First-principles data

orthorhombic Ge1 Ir1 Sc1 in Pnma, No. 62 by r²SCAN → mean atomic volume 16.7 Å³/atom
rhombohedral Na1 O3 Ta1 in R3c, No. 161 by r²SCAN+rVV10 → formation energy from the elements -2.93 eV per atom; vs measured: Na1 O3 Ta1 (orthorhombic perovskite, Pnma): formation enthalpy -1378 kJ/mol (powder, 298 K, oxide melt solution calorimetry with thermochemical cycle)
monoclinic Fe1 I7 Nb1 in Cm, No. 8 by r²SCAN+U → D_calc 4.24 g/cm3, energy relative to the most stable decomposition products 56 meV atom⁻¹
VWB2 in Amm2 by GGA-PBE → shear modulus 217 GPa, Young's modulus 528 GPa